Calculated properties

| formula | symmetry | theory | result | experiment |
|---|---|---|---|---|
| AgTeBr | P41 | r2SCAN+rVV10 | V/N 30.7 Å³/atom | - |
| V3HfCN3 | P4mm, #99 | PBEsol | density of states within about 0.2 eV of the Fermi energy 0.763 states/eV per atom; polycrystalline shear modulus in the Voigt-Reuss-Hill approximation 165.3 GPa; E_Hill 415.9 GPa; elastic modulus C11 535.8 GPa; elastic modulus C12 235.1 GPa; elastic modulus C13 129.6 GPa | - |
| Sc(IO3)3 | P63 | G0W0 with spin-orbit coupling | computed band-gap energy 6.12 eV | band gap 4.52 eV (UV-vis-NIR optical absorption edge) |
| CaZrNI3 | P2_1/c, #14 | r2SCAN+rVV10 | average electron effective mass 0.46 m₀ | - |
| Rb2RuF6 | P-3m1, #164 | PBE | largest site-resolved magnetic moment 1.16 Bohr magnetons; spontaneous magnetization 0.15 T; absolute DOS spin polarization at EF 100 %; energy of the lowest non-ferromagnetic order relative to the ferromagnetic state 1 meV per magnetic atom | - |
| AgTcO4 (silver pertechnetate) | I-42m, #121 | HSE06 | computed band-gap energy 2.37 eV | - |
| Ba2YTaO6 | I4/m | r2SCAN | density 7.05 g/cm^3; energy relative to competing phases -85 meV/atom; cohesive energy 6.80 eV per atom | - |
| gamma-silver sulfide iodide | - | r2SCAN, for one domain at 0 K | unsigned longitudinal piezoelectric modulus d in the c direction 6.7 pC/N | - |